Calculated properties

According to GW (G₀W₀@r2SCAN), KNaBr2 in R-3m (start: r²SCAN) has a computed energy band gap of 7.37 eV.
At the hybrid DFT (HSE06) level, elpasolite InKCs2F6 in Fm-3m, No. 225 shows a computed energy band gap of 7.82 eV.
At the hybrid DFT (HSE06) level, ThAu2As2 in P-3m1 shows a computed energy band gap of 0.19 eV.
According to vdW-DF2, cubic Li2S has a computed energy band gap of 3.82 eV.
At the r2SCAN+rVV10 level, AlInPAs in P3m1, No. 156 (+0.75% biaxial strain in the (0001) plane) shows a computed energy band gap of 1.67 eV.
When GeO2 (P42/mnm) is measured, the band gap is 4.68 eV (rutile, 10 K, optical absorption). According to DD-r2SCANH with spin-orbit coupling, rutile GeO2 in P42/mnm has a computed energy band gap of 4.98 eV.
Experiment gives GaInS3 (P61) a band gap of 2.73 eV (imaging spectroscopic ellipsometry). According to G0W0 with spin-orbit coupling, GaInS3 in Cmc21, No. 36 has a computed energy band gap of 3.03 eV.
According to hybrid DFT (HSE06), Pb2TlBr5 in I4/mcm, No. 140 has a computed energy band gap of 3.72 eV.
At the DFT (r2SCAN) level, RuNiLiGe in Pnma, No. 62 shows a computed energy band gap of 0.00 eV.
According to DFT-LDA, CuW3 in Pm-3m, No. 221 has a computed energy band gap of 0.00 eV.
In the lab, Ca2Sn (Pnma) shows a band gap of 0.9 eV (PbCl2 type). According to hybrid DFT (HSE06), Ca2Sn in Pnma has a computed energy band gap of 0.39 eV.
According to hybrid DFT (HSE06), BeRb2O2 in Ibam, No. 72 has a computed energy band gap of 3.68 eV.
At the evGW0 level, CaNH in Pnma, No. 62 shows a computed energy band gap of 4.16 eV.
At the hybrid DFT (HSE06) level, BaIO6N in Pmn21, No. 31 shows a computed energy band gap of 4.77 eV.
At the DFT (r2SCAN) level, Sc6RuPtGa in Immm shows a computed energy band gap of 0.00 eV.
According to hybrid DFT (HSE06), IrLiSe2 in P-3m1, No. 164 has a computed energy band gap of 1.68 eV.
According to optB86b-vdW, AuPbTe3 in R3m, No. 160 (no spin) has a computed energy band gap of 0.00 eV.
According to hybrid DFT (HSE06), Si3GeN4O2 in P1, No. 1 has a computed energy band gap of 5.88 eV.
At the DD-RSH-CAM level, AlLiK2P2 in Ibam, No. 72 shows a computed energy band gap of 3.16 eV.
At the DFT (r2SCAN) level, leiteite ZnAs2O4 shows a computed energy band gap of 4.03 eV.
According to DFT (PBEsol), SnGe4Pb in I-4m2, No. 119 has a computed energy band gap of 0.00 eV.
At the hybrid DFT (HSE06) level, SnZr2BaO6 in R3m, No. 160 shows a computed energy band gap of 3.94 eV.
In experiments on TaNaO3 (Pnma), the band gap is 4.0 eV (perovskite, powder, solid-state synthesis at 850 °C). At the DFT (r2SCAN) level, orthorhombic perovskite TaNaO3 in Pnma, No. 62 shows a computed energy band gap of 3.23 eV.
According to PW91, AlInO3 in R3m, No. 160 (+1.2% biaxial strain in the (0001) plane) has a computed energy band gap of 1.76 eV.